Formula  Symmetry  Case  Functional  Remark  Result  observed
Ag  -  +1.5% biaxial strain in the (001) plane, other dimensions held  PBEsol  -  e-ph resistivity at 300 K (I ∥ ab) 1.844 μΩ·cm; phonon-induced electrical resistivity in the c direction at 300 K 1.841 μΩ·cm; λ 0.135; 300 K electron mean free path 47.55 nm  unstrained Ag (Fm-3m): resistivity 1.63 μΩ cm (bulk), electron–phonon coupling constant 0.1 (empirical, from tunnelling, Tc and specific heat); unstrained Ag (fcc, Fm-3m): resistivity 1.62 μΩ cm (293 K)
Na2PaF7  C2/c  -  r²SCAN+rVV10  -  cell volume per atom 13.0 Å^3/atom  -
tetragonal LiAgIn₂Te₄  I4̄  -  PET-OMAD-S (machine-learned potential)  -  cell volume per atom 32.7 Å^3/atom  -
2H-SnS₂  -  +0.5% biaxial strain in the (0001) plane  PBE+D3  -  electron effective mass m* 0.43 m₀  -
tetragonal Sr₂CrTcO₆  I4/m  double counting: following, kelvin: 600  PBEsol+DMFT at 600 K, paramagnetic  -  PM-state E_gap (DMFT) 0.0 eV; largest screened local moment along one axis from paramagnetic DMFT 2.7 μB; max. local √⟨m_z²⟩ (DMFT) 2.90 μB  -
tetragonal NbSiAs  P4/nmm  at 4 GPa  r2SCAN  -  (ρλ)_c 57.31 10⁻¹⁶ Ω m²  -
rhombohedral CsBiF₆  R3̄  interstitial hydrogen  r2SCAN  -  binding energy of a single interstitial H atom 1.27 eV; ΔV_rel(H_i) 17.4 Å³; change in total cell magnetisation on addition of one hydrogen atom 0.00 μB  -
orthorhombic Li₈Ca₃MgF₁₆  Pmm2  -  r2SCAN  -  mass per unit volume 2.91 g cm⁻³; decomposition energy (negative if stable) 28 meV per atom; cohesive energy per atom 4.80 eV/atom  -
(0 0 1)-oriented rock-salt CrTe surface  -  14.3 Å film  PBE  -  work function 4.19 eV  -
Rb2TcI6  I4/m  -  r²SCAN+rVV10  -  mass per unit volume 4.82 g cm⁻³; decomposition energy (negative if stable) -55 meV per atom; cohesive energy per atom 2.83 eV/atom  -
SbOBr  Pnma  -  r²SCAN+D3  -  cell volume per atom 24.8 Å^3/atom  -
LiMoF4  Cmmm  -  r²SCAN+U  the magnetic order is undecided  magnetization M 0.50 μB per atom  -
Na2ThSb2  P-3m1  -  r²SCAN+rVV10  -  static k value 20.2  -
Sr2UN3Br  P4/nmm  -  r2SCAN  -  mass per unit volume 6.39 g cm⁻³; decomposition energy (negative if stable) 77 meV per atom; cohesive energy per atom 5.13 eV/atom  -
SiHI  P21/m  -  r²SCAN+D4  -  magnetization M 0.00 μB per atom  -
trigonal RuCu₂Al  P3̄m1  -  PET-MAD-S 1.6 (machine-learned potential)  -  elastic constant C44 60.01 GPa; ν (Hill average) 0.324; polycrystalline longitudinal sound velocity 5.395 km s⁻¹; polycrystalline transverse sound velocity 2.753 km s⁻¹; Debye characteristic temperature from elastic data 391.7 K  -
orthorhombic AuMo₂S₄Br  Pmc2₁  -  r²SCAN+rVV10  -  formation energy -0.74 eV/atom  -
tetragonal MgGeSi₂N₄  I4̄  -  r2SCAN  doubtful: so small a gap may close between the k-points  calculated band-gap energy 0.07 eV  -
PtGe2  -  (010) film, about 12 Å thick  PBE  -  work function 4.61 eV  -
tetragonal Eu₂GaO₄  I4/mmm  -  r²SCAN+rVV10  -  calculated band-gap energy 0.00 eV  -
orthorhombic Cs₂V₄O₁₁  Pmm2  -  GW (G₀W₀@r²SCAN)  -  calculated band-gap energy 4.30 eV  -
triclinic BaGa₂GeTe₆  P1  -  r2SCAN  -  formation energy -0.65 eV/atom  -
AuCu3-type ScGa₃  -  -1.5% biaxial strain in the (111) plane  PBE  without LO-TO splitting  maximum zone-center phonon frequency (no LO-TO splitting) 251 1/cm  -
tetragonal NaRuAs  P4/nmm  -  r2SCAN  -  magnetization M 0.00 μB per atom  -
Ge  -  -  PBEsol  -  cell volume per atom 22.8 Å^3/atom  volume 22.63 Å³/atom (298 K, diffraction)
cubic Pt₂Ga  Fm3̄m  -  PBE  -  mass per unit volume 15.07 g cm⁻³; decomposition energy (negative if stable) 47 meV per atom; cohesive energy per atom 5.05 eV/atom; total DOS at the Fermi energy 0.36 per eV per atom  -
Na2BeGe3  Pmma  -  r²SCAN+rVV10  -  magnetization M 0.00 μB per atom  -
α-GeTe  -  -  PBEsol  -  frequency of the lowest Γ-point optical mode (negative values denote imaginary frequencies) 77.78 1/cm  -
WMoSi  F-43m  on the lattice of WRuSi  PBEsol  -  mean density of states in a window of roughly ±0.2 eV centred on E_F 0.712 states/eV per atom; average Fermi velocity 5.239 10⁵ m/s  -
Na5MgSnSb  P-6m2  -  r²SCAN+rVV10  -  calculated Kane energy parameter of the lowest vertical band-to-band transition 5.47 eV; calculated optical absorption edge minus bandgap 0.15 eV  -
Mn2Fe2N  P4/mmm  -  r2SCAN  -  largest atom-resolved magnetic moment 3.68 μB; μ_0M 1.00 T; spin polarization ratio at the Fermi energy (absolute value) 48 %; E(lowest non-FM order) − E(FM) -65 meV per magnetic atom  -
Li13Co6RuO20  P1  -  r²SCAN+U  -  cell volume per atom 8.1 Å^3/atom  -